Crystal, Symmetry, Case, Method, Remark, Result, observed
Fe2Pd5, C2/c, "(001) surface, 3.5 Å film", HSE06, "doubtful: the cells may be in different spin or electronic states, so their differences needn't come from the stated change", net moment 1.18 μB/atom, -
TaNb3Ru4, P4/mmm, -, r2SCAN, -, states at the Fermi level 0.87 per eV per atom, -
La3IrPt2Sn3, P-62m, -, r2SCAN, -, plasma frequency 2.78 eV; rms Fermi velocity 4.86 ×10⁵ m/s; resistivity times mean free path 32.7 ×10⁻¹⁶ Ω m²; lowest plasma frequency 2.42 eV; highest plasma frequency 3.40 eV; resistivity times mean free path along best axis 22.7 ×10⁻¹⁶ Ω m², -
orthorhombic SrCuO2, -, -, r2SCAN, -, nearest neighbours (Cu–O) 1.90 Å; nearest neighbours (Sr–O) 2.48 Å, -
Mo2Ga2C, P63/mmc, +1.6% uniaxial strain along [0001], r2SCAN, -, lattice constant a 3.033 Å; lattice constant c 18.26 Å; density 7.837 g/cm³; mean distance to the nearest neighbour 2.269 Å; shortest distance from C to its first shell of neighbours 2.119 Å; longest distance from C to its first shell of neighbours 2.119 Å, "unstrained Mo2Ga2C (P63/mmc): a = 3.033, c = 18.081 Å"
Ag4InSn, Amm2, -, r2SCAN, -, density of states within about 0.4 eV of the Fermi level 0.241 states/eV per atom; highest zone-centre vibration of the computed cell 146.2 cm⁻¹; energy of mixing from Ag2In and Ag2Sn in the Cmcm structure -7.175 meV/atom, -
CuU3O10, P-1, -, r2SCAN, -, "rms displacement at 298 K (Cu, a) 0.100 Å; rms displacement at 298 K (Cu, b) 0.100 Å; rms displacement at 298 K (Cu, c) 0.064 Å; rms displacement at 298 K (U, a) 0.066 Å; rms displacement at 298 K (U, b) 0.070 Å; rms displacement at 298 K (U, c) 0.064 Å", -
Sc2O3 (scandium sesquioxide), P-3m1, -, diffusion Monte Carlo on cohesion (with LDA's fixed nodes), -, cohesive energy by diffusion Monte Carlo 6.90 eV per atom, "Sc2O3 (Ia-3): cohesive energy = 7.03 eV per atom (with the zero-point motion left in, extrapolated to 0 K, from enthalpies of formation and atomisation)"
ZnSnSbAs, Cc, Sn antisite on the Zn site (Sn_Zn), HSE06, further charges may be stable, transition level above valence band (+2/+1) 0.50 eV; transition level below conduction band (+2/+1) 0.01 eV; transition level above valence band (+1/0) 0.51 eV; transition level below conduction band (+1/0) 0.00 eV, -
BeZnS2, P3m1, -, MACE-MPA-0 (machine-learned potential), -, lowest optical phonon at the zone centre (negative if imaginary) 116.9 cm⁻¹, -
Y6Mg23Te, Fm-3m, -, r2SCAN, -, volume 24.6 Å³/atom, -
Sc2WO6, P42/mnm, "Cl on O's site, site 4f at 0.29 0.29 0", r²SCAN with HSE06 band edges, further charges may be stable, transition level above valence band (+1/0) 3.20 eV; transition level below conduction band (+1/0) 0.73 eV, -